Simulation summary

Task: estimate the G₀W₀@r2SCAN result for SrZnC2O6 (space group No. 148) (start: r²SCAN).
Answer: smallest vertical quasi-particle gap at the G₀W₀ level with an r²SCAN reference 8.30 eV and smallest vertical gap minus band gap by single-shot GW on r2SCAN orbitals 0.80 eV

In the lab, Ga1.5Al0.5O3 (alloy, monoclinic beta, C2/m) shows a band gap of 5.15 eV (film, XPS energy loss onset).
Q: What does G₀W₀@r2SCAN give for ordered Ga1.5Al0.5O3 (space group No. 146) (start: r²SCAN)?
A: The smallest vertical quasi-particle gap at the G₀W₀ level with an r²SCAN reference is 6.21 eV and the smallest vertical gap minus band gap by single-shot GW on r2SCAN orbitals is 0.20 eV.

Measurements on WSe2 (P63/mmc) find a smallest direct gap of 1.73 eV (2H).
Q: What does G₀W₀@r2SCAN give for WSe2 (space group No. 194) (start: r²SCAN)?
A: The smallest vertical quasi-particle gap at the G₀W₀ level with an r²SCAN reference is 2.08 eV and the smallest vertical gap minus band gap by single-shot GW on r2SCAN orbitals is 0.89 eV.